Calculated properties

Within r2SCAN+rVV10, Rb7InGe8Te12 in R3, #146 is found to have a V/N of 37 Å^3/atom.

Within r2SCAN meta-GGA, PTeO5 in Pnma is found to have a V/N of 13 Å^3/atom.

Within r2SCAN meta-GGA, NdCrS3 in Pnma, #62 is found to have a V/N of 19 Å^3/atom.

PbTb2Te4 in P2/m, #10 was studied in r2SCAN+rVV10, where its V/N equals 35 Å^3/atom.

BaAu2S2 in I41/amd, #141 was studied in HSE06 hybrid DFT, where its V/N equals 27 Å^3/atom. Experimentally, BaAu2S2 (I41/amd) has a volume of 26.10 Å³/atom (293 K, diffraction).

MgSiN2 in P3m1, #156 was studied in PET-OMAD-S (machine-learned potential), where its V/N equals 11 Å^3/atom.

Within PET-OMat-S (machine-learned potential), Ba3In2As3P in C2 is found to have a V/N of 33 Å^3/atom.

RuIn2 in Fddd was studied in GGA-PBEsol, where its V/N equals 18 Å^3/atom.

Within r2SCAN meta-GGA, TiGaAl2 in I4/mmm, #139 is found to have a V/N of 16 Å^3/atom.

Co2Cu3Pd3 in Pmmm, #47 (1 + 1 superlattice) was studied in HSE06 hybrid DFT (remark: doubtful: it relaxed to a cell whose proportions differ from the given one's by over 8%), where its V/N equals 13 Å^3/atom.

Within r2SCAN+rVV10, Rb2LaPuTe4 in P2/m, #10 is found to have a V/N of 40 Å^3/atom.

Cu2ZnSnS4 in I-4, #82 (-3.6% uniaxial strain along [110]) was studied in MACE-MPA-0+D3(BJ) (machine-learned potential), where its V/N equals 19 Å^3/atom. In experiments on unstrained Cu2ZnSnS4 (I-4), the volume is 20.02 Å³/atom (293 K, diffraction).

Within r2SCAN meta-GGA, ZnGa2Al2 in Ibam is found to have a V/N of 18 Å^3/atom.

BaAuZnIn in R3m, #160 was studied in HSE06 hybrid DFT, where its V/N equals 28 Å^3/atom.

CdAl4SbAs3Se in Pm (+2.25% biaxial strain in the (100) plane) was studied in GGA-PBEsol, where its V/N equals 26 Å^3/atom.

Within GGA-PBEsol, FeNbF6 in Fm-3m (-0.5% biaxial strain in the (001) plane) is found to have a V/N of 16 Å^3/atom. Experiment gives unstrained FeNbF6 (R-3) a volume of 14.85 Å³/atom (diffraction).